First-principles data

| compound | symmetry | case | theory | remark | result | experiment |
|---|---|---|---|---|---|---|
| gillespite (FeBaSi4O10) | - | - | r2SCAN | - | formation energy -2.88 eV per atom | - |
| trigonal In3CsBr8 | P-3m1 | - | r2SCAN+rVV10 shifted to the HSE06 gap | - | refractive index at 589 nm (across c) 1.83; refractive index at 589 nm (along c) 1.94 | - |
| monoclinic lithium metavanadate (LiVO3) | P2_1 | - | DD-RSH-CAM | - | computed band gap 5.61 eV | LiVO3 (C2/c): band gap = 3.1 eV (powder, 295 K, diffuse reflectance) |
| a-Si0.58La0.3Ca0.12O1.73 | - | - | r2SCAN+rVV10 | a learned potential made the glass | harmonic heat capacity (100 K) 0.218 J/(g K); harmonic heat capacity (150 K) 0.321 J/(g K); harmonic heat capacity (200 K) 0.400 J/(g K); harmonic heat capacity (250 K) 0.462 J/(g K); harmonic heat capacity (300 K) 0.512 J/(g K); harmonic heat capacity (400 K) 0.584 J/(g K) | - |
| tetragonal zinc tetracyanoplatinate (ZnPt(CN)4) | P4_2/mcm | - | r2SCAN shifted to the HSE06 gap | - | refractive index at 589 nm (across c) 1.68; refractive index at 589 nm (along c) 1.82 | - |
| rhombohedral ordered InSe0.75S0.25 | R3m | [11-20] axis strained uniaxially by +1% | RS-DDH | - | computed smallest direct gap 1.221 eV | - |
| monoclinic C10H10N2NiS8 | P2_1/c | - | r2SCAN+rVV10 | - | quadrupole coupling size (Ni) 46.9 MHz; highest NQR line (Ni) 24.6 MHz | - |
| tetragonal ordered SrRh2Sn0.5Ge1.5 | P-4m2 | - | r2SCAN | - | mean Bader charge (Sr) 1.40 e; mean Bader charge (Rh) -0.80 e; mean Bader charge (Sn) 0.41 e; mean Bader charge (Ge) 0.00 e | - |
| monoclinic SnS2O6F2 | P2_1/c | - | r2SCAN+rVV10 | - | hole mass (at 13° from [10−1]) 0.91 m_e; hole mass (along b) 3.5 m_e; hole mass (at 30° from the normal to the bc plane) 3.8 m_e | - |
| C | Fd-3m | - | LAK | - | computed band gap 4.73 eV | band gap = 5.5 eV (diamond, bulk) |
| sulvanite NbCu3Te4 | P-43m | hole-type charge carriers | r2SCAN with spin–orbit coupling | The undoped crystal's own electrons and holes change the coefficient by 10 μV/K or more up to 10¹⁸ per cm³ at 900 K, and the second set's often at heavier doping and lower temperature too. Those values hang on the gap, and on giving electrons and holes the same relaxation time. r2SCAN usually makes a gap too narrow. HSE06 gives these bands a gap of 1.41 eV | highest power factor over relaxation time (with a coefficient of at least 100 microvolt per K, 300 K) 5.5 ×10¹⁰ W/(m K² s); highest power factor over relaxation time (with a coefficient of at least 100 microvolt per K, 600 K) 20 ×10¹⁰ W/(m K² s) | - |
| NiAs-type magnesium telluride | P6_3/mmc | hole-type charge carriers | r2SCAN with spin–orbit coupling | The undoped crystal's own electrons and holes change the coefficient by 10 μV/K or more up to 10¹⁸ per cm³ at 900 K, and the second set's often at heavier doping and lower temperature too. Those values hang on the gap, and on giving electrons and holes the same relaxation time. r2SCAN usually makes a gap too narrow. HSE06 gives these bands a gap of 1.24 eV | highest power factor over relaxation time (300 K) 6.3 ×10¹⁰ W/(m K² s); highest power factor over relaxation time (600 K) 19 ×10¹⁰ W/(m K² s); highest power factor over relaxation time (900 K) 36 ×10¹⁰ W/(m K² s) | - |
| rhombohedral Mg3LaP3 | R-3 | - | r2SCAN | - | elastic constant (C11) 116 GPa; elastic constant (C12) 42.2 GPa; elastic constant (C13) 37.1 GPa; elastic constant (C33) 99.9 GPa; elastic constant (C44) 48.2 GPa; elastic constant (C14) 1.1 GPa | - |
| orthorhombic GeTeS2 | Pbcm | - | r2SCAN+rVV10 | - | least plasma energy over polarisations 0.10 eV; ratio of the second-greatest to the greatest of the three principal plasma energies 0.77; share of sunlight that a flat surface absorbs 57 %; transmittance of daylight through a film 200 nm thick 7 %; plasmonic quality −ε1/ε2 at 555 nm 0.00; reflectance at 555 nm 31 % | - |
| Ca2ZnO2ClBr | I4mm | on the lattice of Sr2ZnO2ClBr | r2SCAN | - | static dielectric constant 21.2 | - |
| trigonal CsK2ScP2O8 | P-3m1 | - | r2SCAN | - | highest phonon frequency 1168 cm-1; highest longitudinal phonon frequency at gamma 1168 cm-1; mean phonon frequency 406 cm-1; Debye temperature of the mean phonon frequency 780 K; widest phonon gap 354 cm-1; zero point energy 75.6 meV/atom | - |
| HgAl2Te4 | I-4 | - | r2SCAN+rVV10 | - | density 5.65 g/cm³; energy above competing phases -29 meV/atom; cohesive energy 3.06 eV/atom | density = 5.81 g/cm³ (defect chalcopyrite, structure assignment marked uncertain) |
| tetragonal Pd2RhMgB | P4/mmm | - | r2SCAN | - | plasma frequency 1.38 eV; rms Fermi velocity 5.10 ×10⁵ m/s; resistivity times mean free path 146 ×10⁻¹⁶ Ω m²; lowest plasma frequency 1.35 eV; highest plasma frequency 1.42 eV; resistivity times mean free path along best axis 121 ×10⁻¹⁶ Ω m² | - |
| orthorhombic Lu2BaO4 | Pnma | Lu 4d level, reference: lutetium, in space group 194 | r2SCAN | - | binding energy shift -1.43 eV; initial state part of the shift -3.39 eV; screening part of the shift 1.96 eV | - |
| tetragonal Zn4Ni5Nb | P4/mmm | - | r2SCAN | - | electrons per atom (filled shells, Nb 4d) 4.4; band centre from the Fermi level (filled shells, Nb 4d) -2.54 eV; electrons per atom (filled shells, Ni 3d) 9.0; band centre from the Fermi level (filled shells, Ni 3d) -1.91 eV; electrons per atom (filled shells, Zn 3d) 10; band centre from the Fermi level (filled shells, Zn 3d) -7.45 eV | - |
| rhombohedral DyCsS2 | R-3m | - | r2SCAN+rVV10 | - | bulk modulus 48 GPa | - |
| tetragonal BiSbOS2 | P4/nmm | ε_biax = +3% in the (001) plane | r2SCAN+D3(BJ) | - | volume 21.5 Å³ per atom | - |
| RhSe4 | P21/c | - | r2SCAN+rVV10 | metallic, and in good metals electrons carry most of the heat | bulk over shear modulus 2.24; longitudinal sound speed 3.14 km/s; transverse sound speed 1.66 km/s; mean sound speed 1.86 km/s; Debye temperature 197 K; minimum lattice thermal conductivity 0.46 W/(m K) | - |
| monoclinic Mn2RaO4 | P2_1/m | - | r2SCAN+U | - | net magnetic moment 0.00 μB per atom | - |